Ag3CrS4 (#42)
functional: PBEsol+DMFT
Sommerfeld coefficient γ: 26.152 mJ/(mol K²)

Rh3MgO6 (#10)
functional: r2SCAN meta-GGA
convex hull distance ΔE_hull: 73 meV/atom
cohesive energy per atom: 4.77 eV per atom
Fermi-level density of states: 0.38 per eV per atom
bare linear specific-heat coefficient γb: 8.9 mJ/(mol K²)
calculated density: 6.54 g/cm^3

3R-niobium disulfide (NbS2), biaxial ε∥ = -1%, (0001) plane
functional: PBEsol+DMFT
Sommerfeld coefficient γ: 7.053 mJ/(mol K²)
experiment: NbS2 (P63/mmc): Sommerfeld coefficient = 18.39 mJ/(mol K²) (below 10 K, from the heat capacity, on a polycrystal)

VSi2C3 (#8)
functional: PBEsol+DMFT
Sommerfeld coefficient γ: 13.020 mJ/(mol K²)

orthorhombic-I HfO2 (Pbca)
functional: r²SCAN, quasi-harmonic to first order, at constant pressure, with the electrons' part, if any
Cp(300 K) from r2SCAN: 57.3 J/(mol K)
experiment: HfO2 (phase not stated): heat capacity = 60.3 J/(mol K) (298 K)

InAl2P2Bi (#8)
functional: PET-OMAD-S (machine-learned potential)
minimum optical phonon frequency ω_min at the Γ point (imaginary modes negative): 52.42 1/cm
isotropically averaged linear thermal expansion coefficient (TEC) at 300 K: 2.747 ×10⁻⁶ K⁻¹
Grüneisen constant γ at 300 K: 0.339
Cp at 300 K: 133.68 J/(mol K)
S(298.15 K): 190.26 J/(mol K)

Nb2MnTe6 (#12)
functional: r²SCAN+rVV10
convex hull distance ΔE_hull: 28 meV/atom
cohesive energy per atom: 4.04 eV per atom
Fermi-level density of states: 0.42 per eV per atom
bare linear specific-heat coefficient γb: 8.82 mJ/(mol K²)
calculated density: 6.96 g/cm^3
formation energy per atom including spin-orbit coupling: -0.479 eV per atom

RuIr2 (#71)
functional: PBEsol+DMFT
Sommerfeld coefficient γ: 6.858 mJ/(mol K²)